[measured] YNi (Pnma, 8 atoms per cell, diffraction): unit cell volume = 162.8 Å³, or 20.34 Å³ per atom